First-principles data

Q: What does hybrid DFT (HSE06) give for rhombohedral cadmium zinc selenide CdZn6Se7 (space group No. 160) (+1.5% (0001) biaxial strain, out-of-plane dimension fixed)?
A: The m_e* is 0.12 mₑ.

Task: estimate the DFT (r2SCAN) result for ZrN (space group P-62m) (+2.4% biaxial strain in the (0001) plane).
Answer: V/N 13.7 Å3/atom
In the lab, unstrained ZrN (Fm-3m) shows a volume of 11.99 Å³/atom (diffraction).